First-principles data

Calculations on Os2Sn3 (space group P-4c2, no. 116) with HSE06 hybrid DFT yield a theoretical smallest valence-to-conduction band separation at the same k-point of 0.63 eV, a volumetric mass density of 12.82 g/cm3 and an energy above the lowest-energy combination of other phases of 126 meV per atom.

With r2SCANh, we obtain for Bi2Ca3Te6 (space group R-3m, no. 166) a theoretical smallest valence-to-conduction band separation at the same k-point of 1.71 eV, a volumetric mass density of 5.73 g/cm3 and an energy above the lowest-energy combination of other phases of 15 meV per atom.

With HSEsol, we obtain for AlAs3CdSi (space group P2_1, no. 4) a theoretical smallest valence-to-conduction band separation at the same k-point of 2.02 eV and a volumetric mass density of 4.71 g/cm3.

With r2SCAN+rVV10, we obtain for Tl4SF2 (space group Cmcm) a theoretical smallest valence-to-conduction band separation at the same k-point of 1.20 eV and a theoretical Eg^SOC of 0.86 eV.

Calculations on Li4I3Br (space group Pmn21) with HSE06 hybrid DFT yield a theoretical smallest valence-to-conduction band separation at the same k-point of 5.53 eV, a theoretical Eg^SOC of 5.19 eV and a theoretical lowest direct energy gap with spin–orbit effects of 5.19 eV.

With r2SCAN+rVV10, we obtain for Cs2I6InSc (space group Fm-3m, no. 225) a theoretical smallest valence-to-conduction band separation at the same k-point of 1.89 eV and a theoretical Eg^SOC of 1.80 eV.

With r2SCAN meta-GGA, we obtain for F6KSe (space group R-3m, no. 166) a theoretical smallest valence-to-conduction band separation at the same k-point of 0.73 eV.

With HSE06 hybrid DFT, we obtain for BrO4Pr3 (space group Cmcm, no. 63) (remark: 4f levels left out) a theoretical smallest valence-to-conduction band separation at the same k-point of 5.25 eV and a theoretical Eg^SOC of 5.24 eV.

Calculations on Br5Cs3Mg (space group I4/mcm, no. 140) with HSE06 hybrid DFT yield a theoretical smallest valence-to-conduction band separation at the same k-point of 5.19 eV, a theoretical Eg^SOC of 5.04 eV and a theoretical lowest direct energy gap with spin–orbit effects of 5.04 eV.

With HSE06+D3, we obtain for K2S7Sb4 (space group C2/c, no. 15) a theoretical smallest valence-to-conduction band separation at the same k-point of 2.09 eV, a theoretical Eg^SOC of 1.83 eV, a volumetric mass density of 3.99 g/cm3 and an energy above the lowest-energy combination of other phases of -3 meV per atom.

With HSE06 hybrid DFT, we obtain for Mg4Se5Zn (space group R3m, no. 160) a theoretical smallest valence-to-conduction band separation at the same k-point of 3.05 eV.

Experiment gives AgAlTe2 (I-42d) a band gap of 2.2 eV (chalcopyrite). With CAM-B3LYP, we obtain for chalcopyrite AgAlTe2 (on the r2SCAN+rVV10 structure) a theoretical smallest valence-to-conduction band separation at the same k-point of 4.59 eV.

Calculations on C16H15BrN2S2 (space group P-1, no. 2) with HSE06 hybrid DFT yield a theoretical smallest valence-to-conduction band separation at the same k-point of 3.63 eV and a theoretical Eg^SOC of 3.59 eV.

Calculations on BaI3Tl (space group R-3, no. 148) with r2SCAN+rVV10 yield a theoretical smallest valence-to-conduction band separation at the same k-point of 3.65 eV and a theoretical Eg^SOC of 3.13 eV.

Calculations on Ac2ErO6Sc (space group P2_1/c, no. 14) with HSE06 hybrid DFT (remark: 4f levels left out) yield a theoretical smallest valence-to-conduction band separation at the same k-point of 6.12 eV, a theoretical Eg^SOC of 6.06 eV and a theoretical lowest direct energy gap with spin–orbit effects of 6.06 eV.

With HSE06 hybrid DFT, we obtain for AgF8HgNa2 (space group P-1, no. 2) a theoretical smallest valence-to-conduction band separation at the same k-point of 2.94 eV and a theoretical Eg^SOC of 2.22 eV.

Calculations on TlCrF4 (space group C2/c) with HSE06 hybrid DFT yield a theoretical smallest valence-to-conduction band separation at the same k-point of 4.55 eV and a theoretical Eg^SOC of 4.49 eV.

As measured, HfO2 (phase not stated) has a smallest direct gap of 5.9 eV and a density of 10.2 g/cm³. With HSE06 hybrid DFT, we obtain for HfO2 (space group Pmn2_1, no. 31) a theoretical smallest valence-to-conduction band separation at the same k-point of 5.82 eV, a volumetric mass density of 10.46 g/cm3 and an energy above the lowest-energy combination of other phases of 45 meV per atom.

As measured, In2S4Zn (P63mc) has a band gap of 2.46 eV (powder, diffuse reflectance). Calculations on In2S4Zn (space group P-42m, no. 111) with r2SCAN meta-GGA yield a theoretical smallest valence-to-conduction band separation at the same k-point of 1.95 eV.

Calculations on PbS7Sb4 (space group P-3m1, no. 164) with HSE06+D3 yield a theoretical smallest valence-to-conduction band separation at the same k-point of 0.60 eV, a volumetric mass density of 5.45 g/cm3 and an energy above the lowest-energy combination of other phases of 85 meV per atom.

With HSE06 hybrid DFT, we obtain for Na4PoO5 (space group P-1) a theoretical smallest valence-to-conduction band separation at the same k-point of 2.82 eV.

With r2SCAN meta-GGA, we obtain for KO5PuSr2 (space group Immm, no. 71) a theoretical smallest valence-to-conduction band separation at the same k-point of 1.16 eV.

With HSE06 hybrid DFT, we obtain for BaF6Si (space group F-43m, no. 216) a theoretical smallest valence-to-conduction band separation at the same k-point of 10.09 eV.

Calculations on Pb4SbP3 (space group P-3) with HSE06 hybrid DFT yield a theoretical smallest valence-to-conduction band separation at the same k-point of 0.93 eV.

Calculations on AlGa3P4 (space group I-42m, no. 121) with GW (G0W0@r2SCAN) yield a theoretical smallest valence-to-conduction band separation at the same k-point of 2.50 eV, a quasiparticle weight at the valence band maximum of 0.78, a QP weight at the CBM of 0.80, a theoretical Eg^SOC of 2.43 eV and a theoretical lowest direct energy gap with spin–orbit effects of 2.47 eV.

With r2SCAN meta-GGA, we obtain for BaIn2O3 (space group P6322) a theoretical smallest valence-to-conduction band separation at the same k-point of 1.62 eV.

With HSE06 hybrid DFT, we obtain for Na4O5W (space group P-1, no. 2) a theoretical smallest valence-to-conduction band separation at the same k-point of 5.06 eV, a theoretical Eg^SOC of 4.98 eV and a theoretical lowest direct energy gap with spin–orbit effects of 5.00 eV.

Calculations on AgBr5K2Pb (space group Cmc2_1, no. 36) with r2SCAN+rVV10 yield a theoretical smallest valence-to-conduction band separation at the same k-point of 2.82 eV and a theoretical Eg^SOC of 2.30 eV.

With HSE06 hybrid DFT, we obtain for GaN3Sr3 (space group P6_3/m, no. 176) a theoretical smallest valence-to-conduction band separation at the same k-point of 1.54 eV and a theoretical Eg^SOC of 1.43 eV.

Calculations on Cs2Ag2BaCl6 (space group C2/m) with HSE06 hybrid DFT yield a theoretical smallest valence-to-conduction band separation at the same k-point of 4.56 eV and a theoretical Eg^SOC of 4.42 eV.

Calculations on F6In2SnZn (space group R-3, no. 148) with r2SCAN meta-GGA yield a theoretical smallest valence-to-conduction band separation at the same k-point of 2.42 eV and a theoretical Eg^SOC of 2.19 eV.

When S2W (P63/mmc) is measured, the smallest direct gap is 2.0 eV (300 K, A exciton transition energy, exciton binding not added). Calculations on tungstenite (S2W) (space group P6_3/mmc, no. 194) with HSE06 hybrid DFT yield a theoretical smallest valence-to-conduction band separation at the same k-point of 2.24 eV.